Computed values

According to r2SCAN+rVV10, BaPtAl [P4/nmm] has a distance to the convex hull of 24 meV per atom, a cohesive energy per atom of 4.89 eV atom⁻¹, a total DOS at the Fermi energy of 0.62 per eV per atom, a γ_band of 4.35 mJ/(mol K²), a ρ of 7.59 g cm⁻³ and a formation enthalpy with spin-orbit coupling of -0.843 eV atom⁻¹.

According to r²SCAN, CaFe2Ni3 [P6/mmm] has a distance to the convex hull of 31 meV per atom, a cohesive energy per atom of 4.31 eV atom⁻¹, a total DOS at the Fermi energy of 0.37 per eV per atom, a γ_band of 5.16 mJ/(mol K²) and a ρ of 6.39 g cm⁻³.

According to r²SCAN, calcium stannate (CaSnO3) [Pnma] has a vibrational entropy at 50 K of 4.0 J/(mol K), a vibrational entropy at 100 K of 21.0 J/(mol K), a vibrational entropy at 200 K of 62.5 J/(mol K), a vibrational entropy at 298 K of 98.0 J/(mol K), a vibrational entropy at 600 K of 174.0 J/(mol K) and a vibrational entropy at 1000 K of 235.0 J/(mol K). In experiments on it, the standard entropy is 83.7 J/(mol K) (298 K).

At the r2SCAN+rVV10 level, Ag3TeSe2 [P2_1/m] shows a distance to the convex hull of 68 meV per atom, a cohesive energy per atom of 2.93 eV atom⁻¹, a total DOS at the Fermi energy of 0.36 per eV per atom, a γ_band of 5.16 mJ/(mol K²), a ρ of 6.94 g cm⁻³ and a formation enthalpy with spin-orbit coupling of -0.029 eV atom⁻¹.

According to PBEsol+DMFT, CrNi5 [P-62m] has an electronic specific heat coefficient C_el/T of 47.118 mJ/(mol K²).

At the PBEsol+DMFT level, dimolybdenum carbide(11-20) (Mo2C) [R-3m] (d_slab = 5.9 Å) shows an electronic specific heat coefficient C_el/T of 6.927 mJ/(mol K²).

According to r²SCAN, amorphous Ni57Zr35Si8 (remark: a learned potential made the glass) has a phonon entropy S_ph (T = 300 K) of 3.98 k_B per atom and an energy of zero-point motion of 32.3 meV per atom.

According to ab initio molecular dynamics (r2SCAN, at a learned potential's melting point), Zr6Rh7Al16 [Fm-3m] (temperature: melting, phases: both) has a melting enthalpy ΔH_m from first-principles molecular dynamics of 1003 kJ/mol, a (V_liq − V_sol)/V_sol at the melting point from ab initio MD of 8.8 %, a mass density of the liquid phase from first-principles molecular dynamics at the computed melting point of 5.29 g cm⁻³, an average atomic diffusion coefficient in the melt at the calculated melting point (AIMD) of 2.3 10⁻⁵ cm²/s, an AIMD density of states at the Fermi level of the liquid at the calculated melting point of 0.55 per eV and atom and a volume of the solid at the calculated melting point from ab initio molecular dynamics of 16.89 A^3/atom.

According to r²SCAN, Ce3Pa2PuN6 [C2/m] has a distance to the convex hull of 3 meV per atom, a cohesive energy per atom of 6.47 eV atom⁻¹, a total DOS at the Fermi energy of 0.60 per eV per atom, a γ_band of 16.8 mJ/(mol K²), a ρ of 10.56 g cm⁻³ and a formation enthalpy with spin-orbit coupling of -1.768 eV atom⁻¹.

According to r²SCAN, Ca3AgC [P-1] has a distance to the convex hull of 102 meV per atom, a cohesive energy per atom of 3.48 eV atom⁻¹, a total DOS at the Fermi energy of 0.69 per eV per atom, a γ_band of 8.10 mJ/(mol K²) and a ρ of 2.87 g cm⁻³.

At the r²SCAN level, Hf2PdAl [P4/nmm] shows a distance to the convex hull of 77 meV per atom, a cohesive energy per atom of 5.63 eV atom⁻¹, a total DOS at the Fermi energy of 0.57 per eV per atom, a γ_band of 5.40 mJ/(mol K²), a ρ of 11.04 g cm⁻³ and a formation enthalpy with spin-orbit coupling of -0.530 eV atom⁻¹.

At the r2SCAN, harmonic level, antiperovskite Mg3BiN shows a ratio of the frequencies just above and just below the lowest phonon gap in r2SCAN (1 for a gapless spectrum) of 1.26, a r2SCAN zero-point vibrational energy of 44.7 meV per atom and a vibrational entropy S_vib at 298 K (r2SCAN) of 133.5 J/(mol K).

At the PBEsol+DMFT level, MgNiN [P4/mmm] shows an electronic specific heat coefficient C_el/T of 8.760 mJ/(mol K²).

At the r2SCAN, quasi-harmonic to first order, at constant pressure, with the electrons' part, if any level, Y2HfO5 [Cmcm] shows a constant-pressure heat capacity C_p at 300 K computed with the r2SCAN functional of 158.4 J/(mol K).

According to r²SCAN, Ba3GeO5 [P4/ncc] has a vibrational entropy at 50 K of 32.4 J/(mol K), a vibrational entropy at 100 K of 93.6 J/(mol K), a vibrational entropy at 200 K of 192.6 J/(mol K), a vibrational entropy at 298 K of 264.6 J/(mol K), a vibrational entropy at 600 K of 405.9 J/(mol K) and a vibrational entropy at 1000 K of 517.5 J/(mol K).

At the PBEsol+DMFT level, Ti2Mn2Ir2AlGe [P-4m2] shows an electronic specific heat coefficient C_el/T of 24.688 mJ/(mol K²).

At the r2SCAN+rVV10 level, melt-quenched amorphous Se-As (8 at.% As, balance Se) (remark: a learned potential made the glass) shows a phonon entropy S_ph (T = 300 K) of 5.36 k_B per atom and an energy of zero-point motion of 24.4 meV per atom.

According to r2SCAN+rVV10, melt-quenched amorphous Te-Ge-As (24 at.% Ge and 12 at.% As, balance Te) (remark: a learned potential made the glass) has a phonon entropy S_ph (T = 300 K) of 5.62 k_B per atom and an energy of zero-point motion of 20.7 meV per atom.

At the r2SCAN+rVV10 level, Ba3Al2S6 [C2/c] shows a heat capacity at 50 K and constant volume of 81 J/(mol K), a heat capacity at 100 K and constant volume of 156 J/(mol K), a heat capacity at 200 K and constant volume of 222 J/(mol K), a heat capacity at 298 K and constant volume of 246 J/(mol K), a heat capacity at 600 K and constant volume of 267 J/(mol K) and a heat capacity at 1000 K and constant volume of 272 J/(mol K).

At the r²SCAN level, sodium disilicate (Na2Si2O5) [Pbcn] shows a heat capacity at 50 K and constant volume of 22.5 J/(mol K), a heat capacity at 100 K and constant volume of 64.8 J/(mol K), a heat capacity at 200 K and constant volume of 121.5 J/(mol K), a heat capacity at 298 K and constant volume of 153.0 J/(mol K), a heat capacity at 600 K and constant volume of 197.1 J/(mol K) and a heat capacity at 1000 K and constant volume of 213.3 J/(mol K). Experimentally, Na2Si2O5 (phase not stated) has a heat capacity of 157 J/(mol K) (298 K).

According to PBEsol+DMFT, CoPdNi2 [P4/mmm] has an electronic specific heat coefficient C_el/T of 111.08 mJ/(mol K²).

According to PBEsol, LaPd2Al3 [P6/mmm] has a lowest ω_opt(Γ) (< 0 if imaginary) of 112.6 1/cm, an α_V/3 (300 K) of 11.53 ppm/K, a mean Gruneisen parameter ⟨γ⟩ (300 K) of 1.845, a C_p(300 K) of 144.00 J/(mol K) and a S(298.15 K) of 200.10 J/(mol K).

At the r²SCAN level, ZrAl2B6 [P6/mmm] shows a distance to the convex hull of 95 meV per atom, a cohesive energy per atom of 5.86 eV atom⁻¹, a total DOS at the Fermi energy of 0.16 per eV per atom, a γ_band of 3.33 mJ/(mol K²) and a ρ of 4.23 g cm⁻³.

According to PBEsol+DMFT, the (001) surface of Ni8SnAs2 [P-1] (6.0 Å film) has an electronic specific heat coefficient C_el/T of 44.86 mJ/(mol K²).

According to PBEsol+DMFT, TaNi2Al3 [P4/mmm] has an electronic specific heat coefficient C_el/T of 5.184 mJ/(mol K²).

At the PET-OMAD, anharmonic (SCPH), at 300 K, on a structure that the potential relaxed and DFT didn't level, Ag2Mg7Cd4I18Br6 [P312] (temperature: 300) shows a MLIP-based SCPH volume V at T = 300 K of 32.57 A^3/atom and a SCPH vibrational entropy S_vib at 300 K (MLIP) of 1769 J/(mol K).

At the PBEsol+DMFT level, Hf3Co4Al [R-3m] shows an electronic specific heat coefficient C_el/T of 38.712 mJ/(mol K²).

According to r²SCAN, beta-ZnP2 [P21/c] has a 300 K volume of 19.80 A^3/atom, a density at 300 K of 3.56 g cm⁻³, a bulk modulus K_0 in the static approximation of 76 GPa, a bulk modulus at 0 K of 74 GPa, a bulk modulus at 300 K of 73 GPa and an isobaric heat capacity at 300 K of 64.5 J/(mol K). Experimentally, ZnP2 (P21/c) has a density of 3.55 g/cm³ (β, monoclinic) and a bulk modulus of 64.5 GPa (single crystal, ultrasonic velocities). Experimentally, ZnP2 (P43212) has a volume of 19.82 Å³/atom (diffraction). Experimentally, ZnP2 (phase not stated) has a heat capacity of 73.2 J/(mol K) (298 K).

According to PBEsol+DMFT, SrPdNiSb2(1 0 0) [P4/nmm] (d_slab = 6.8 Å) has an electronic specific heat coefficient C_el/T of 12.065 mJ/(mol K²).

According to r²SCAN, YVOSe2 [C2/m] has a vibrational entropy at 50 K of 13.0 J/(mol K), a vibrational entropy at 100 K of 46.5 J/(mol K), a vibrational entropy at 200 K of 105.5 J/(mol K), a vibrational entropy at 298 K of 148.5 J/(mol K), a vibrational entropy at 600 K of 230.5 J/(mol K) and a vibrational entropy at 1000 K of 293.5 J/(mol K).

At the r2SCAN+rVV10 level, copper(II) fluorosulfate (CuS2O6F2) [P-1] shows a vibrational entropy at 50 K of 24 J/(mol K), a vibrational entropy at 100 K of 69 J/(mol K), a vibrational entropy at 200 K of 148 J/(mol K), a vibrational entropy at 298 K of 213 J/(mol K), a vibrational entropy at 600 K of 360 J/(mol K) and a vibrational entropy at 1000 K of 486 J/(mol K).

At the r²SCAN level, YNi4Ge [Cmmm] shows a distance to the convex hull of 0.0 meV per atom, a cohesive energy per atom of 4.91 eV atom⁻¹, a total DOS at the Fermi energy of 0.65 per eV per atom, a γ_band of 9.18 mJ/(mol K²) and a ρ of 7.99 g cm⁻³.